body-centered cubic Nb: calculated and measured properties

Volume
- experiment: 17.98 Å³/atom (diffraction)
- experiment: 18.07 Å³/atom (diffraction)
- experiment: 18.56 Å³/atom (diffraction)
- calculated, DFT (PBEsol): 17.48 Å³/atom
- calculated, HSE06+D3: 16.92 Å³/atom
- calculated, BLYP: 18.81 Å³/atom
- calculated, PET-MAD-S 1.6 (machine-learned potential): 18.22 Å³/atom
- calculated, PBE+D3: 17.41 Å³/atom
- calculated, r²SCAN+D3(BJ): 17.67 Å³/atom
- calculated, DFT (r2SCAN): 18.01 Å³/atom
- calculated, HISS: 17.85 Å³/atom
- calculated, r²SCAN+D3(BJ)-ATM: 17.8 Å³/atom
- calculated, DFT-LDA: 17.11 Å³/atom
- calculated, hybrid DFT (HSE06): 17.91 Å³/atom
- calculated, DFT (PBE): 18.1 Å³/atom
- calculated, vdW-DF-C09: 17.58 Å³/atom
- calculated, PBE0: 17.98 Å³/atom

Poisson's ratio
- experiment: 0.38 (bcc, 293 K)
- experiment: 0.397 (293 K, isotropic aggregate)
- experiment: 0.399 (bcc)
- experiment: 0.4 (polycrystal, 295 K)
- calculated, vdW-DF3-opt2: 0.434
- calculated, DFT-LDA: 0.442
- calculated, DFT (PBE): 0.423
- calculated, revTPSS: 0.412
- calculated, revPBE+D3: 0.419
- calculated, GFN1-xTB (tight binding): 0.338
- calculated, optB86b-vdW: 0.433
- calculated, PBE+D3: 0.422
- calculated, PET-MAD-S 1.6 (machine-learned potential): 0.464
- calculated, DFT (PBEsol): 0.422
- calculated, DFT (r2SCAN): 0.438
- calculated, PET-OMAD-S (machine-learned potential): 0.428
- calculated, BEEF-vdW: 0.419
- calculated, optB88-vdW: 0.451

Entropy at 300 K
- experiment: 36.4 J/(mol K) (standard entropy, 298.15 K, evaluated compilation)
- experiment: 36.5 J/(mol K) (standard entropy, bcc, 298 K, marked uncertain)
- calculated, DFT (PBEsol): 35.56 J/(K mol Nb)
- calculated, PET-OMAD-S (machine-learned potential): 37.39 J/(K mol Nb)
- calculated, DFT (PBE): 36.3 J/(K mol Nb)
- calculated, DFT-LDA: 35.2 J/(K mol Nb)
- calculated, DFT (r2SCAN): 36.42 J/(K mol Nb)